First-principles data

formula & space group & case & experimental value & theory & result \\
\hline
FeCoP & Pnma & - & - & r2SCAN & field gradient Vzz (Fe) -5.98 ×10²¹ V/m²; field gradient's asymmetry (Fe) 0.83; field gradient Vzz (Co) -0.71 ×10²¹ V/m²; field gradient's asymmetry (Co) 0.65; quadrupole coupling size (Co) 7.25 MHz; highest NQR line (Co) 1.48 MHz \\
ZnCN2 & #122 & under 2 GPa pressure & ZnCN2 (I-42d) at ambient pressure: volume = 13.16 Å³/atom (293 K, diffraction) & PBEsol & volume 12.6 Å³/atom \\
BeAg2SiTe4 & #82 & gap: HSE06, wavelength: 589, thickness: 500 & - & r2SCAN with independent particles and HSE06's gap & spread of the onset of absorption between polarisations 0.20 eV; absorption coefficient at 589 nm 0.75 per μm; limiting solar efficiency of a film 500 nm thick 16.8 %; electronic permittivity by independent particles 8.55 \\
NiCo2Fe5 & #35 & +2% uniaxial strain parallel to [100] & - & EAM (force field) & volume 11.5 Å³/atom \\
InPt5 & #65 & - & - & r2SCAN & volume 15.9 Å³/atom \\
BiSn2Sb3Te8 & #160 & Si-for-Sb substitution (site 1 of 3), x_Si = 8.33% & - & HSE06 & calculated widest gap near the Fermi level 0.460 eV; calculated gap between filled and empty levels 0.000 eV \\
MnSi2 & #123 & - & - & r2SCAN & resistivity times mean free path along worst axis 104 ×10⁻¹⁶ Ω m² \\
PbFe2(AsO4)2(OH)2 & C2/m & (201) surface, ending in O over 2 O, from the bulk band edges & - & r2SCAN+U & surface ionization energy 7.48 eV \\
AlTlCs2As2 & #72 & - & - & r2SCAN+rVV10 & mean Bader basin volume (Cs) 39.5 Å³; mean Bader basin volume (Tl) 29.1 Å³; mean Bader basin volume (Al) 8.5 Å³; mean Bader basin volume (As) 40.5 Å³ \\
orthorhombic perovskite FeTbO3 & - & - & bulk modulus = 181 GPa (orthorhombic perovskite, powder, synchrotron XRD in diamond anvil cell) & r2SCAN+U & bulk modulus 196 GPa \\
TlSe-type In0.5Ga0.5Te & #140 & (110) biaxial strain, ε = -1% & - & PET-MAD-S 1.6 (machine-learned potential) & lowest optical phonon at the zone centre (negative if imaginary) -30.51 cm⁻¹ \\
C4H6CuN6Na2O4 & #13 & - & - & r2SCAN+rVV10 & nearest neighbours (C–H) 1.09 Å; nearest neighbours (N–N) 1.15 Å; nearest neighbours (C–O) 1.25 Å; nearest neighbours (Cu–N) 1.93 Å; nearest neighbours (Na–O) 2.33 Å \\
Ga3In2N4Sb & Imm2 & - & - & r2SCAN & volume 17.0 Å³/atom \\
MoFr2OCl5 & #107 & - & - & HSE06 & lowest optical phonon at the zone centre (negative if imaginary) 20.71 cm⁻¹ \\
Rb2GeP2 & #72 & - & - & r2SCAN+rVV10 & field gradient Vzz (Rb) 4.72 ×10²¹ V/m²; field gradient's asymmetry (Rb) 0.75; quadrupole coupling size (Rb) 15.2 MHz; highest NQR line (Rb) 8.31 MHz; field gradient Vzz (Ge) -1.49 ×10²¹ V/m²; field gradient's asymmetry (Ge) 0.58 \\
Pa3LiNa4S8 & #166 & - & - & r2SCAN & states at the Fermi level 0.39 per eV per atom \\